Within PBEsol, K2SeS (P63mc) (+1.5% biaxial strain in the (0001) plane) is found to have a lowest optical phonon frequency at Γ (imaginary shown as negative) of 42.37 cm⁻¹. inverse perovskite La3InO (+2.25% uniaxial strain along [110], other dimensions held) was studied in r²SCAN, where its lowest optical phonon frequency at Γ (imaginary shown as negative) equals 77.43 cm⁻¹. GdRu4B4 (#142) was studied in r²SCAN, where its elastic modulus c11 equals 430 GPa, its elastic modulus c12 equals 154 GPa, its elastic modulus c13 equals 178 GPa, its elastic modulus c33 equals 417 GPa, its elastic modulus c44 equals 117 GPa and its elastic modulus c66 equals 93.1 GPa. Within r²SCAN, MgCo5Zn7 (#44) is found to have an avg. Bader charge (Mg) of 1.63 e, an avg. Bader charge (Co) of -0.29 e and an avg. Bader charge (Zn) of -0.02 e. Within r²SCAN+SOC, K2BaMnV2O8 (#164) is found to have a total magnetic moment per atom of 0.36 μB/atom. Within r²SCAN, CaTh2Sc (#225) is found to have a mass per unit volume of 7.27 g/cc, an energy relative to the most stable decomposition products of 247 meV per atom, a cohesive energy Ec of 4.25 eV atom⁻¹ and a D(EF) of 1.07 per eV per atom. When Eu3Sb4S9 (Pnma) is measured, the volume is 24.77 Å³/atom (diffraction). Eu3Sb4S9 (#62) was studied in revPBE+D3, where its V/N equals 22.7 Å3/atom. Sb3O7F (#65) was studied in r²SCAN, where its fluorine electric field gradient (Vzz) equals 17.4 ×10²¹ V/m² and its EFG asymmetry parameter η at the F site equals 0.01. Ag2HgSnS2Se2 (#42) was studied in PET-OMAD-S (machine-learned potential), where its formation energy equals -0.22 eV atom⁻¹. Within r²SCAN, Au2TiAl (Fm-3m) is found to have a Raman shift of the strongest line of 80 cm⁻¹. Within r²SCAN, Zn on In's site next to a vacancy of O in bixbyite In2O3 (Ia-3) is found to have a pair binding energy for Zn_{In}[−] + Va_{O}[2+] → (Zn_{In}-Va_{O})[+] (energy cost of separating the pair) of 1.37 eV. Within r²SCAN, a neutral vacant Mo site (VMo) in SnMoO4 (#109) (Mo-rich) is found to have an E_form of 4.31 eV.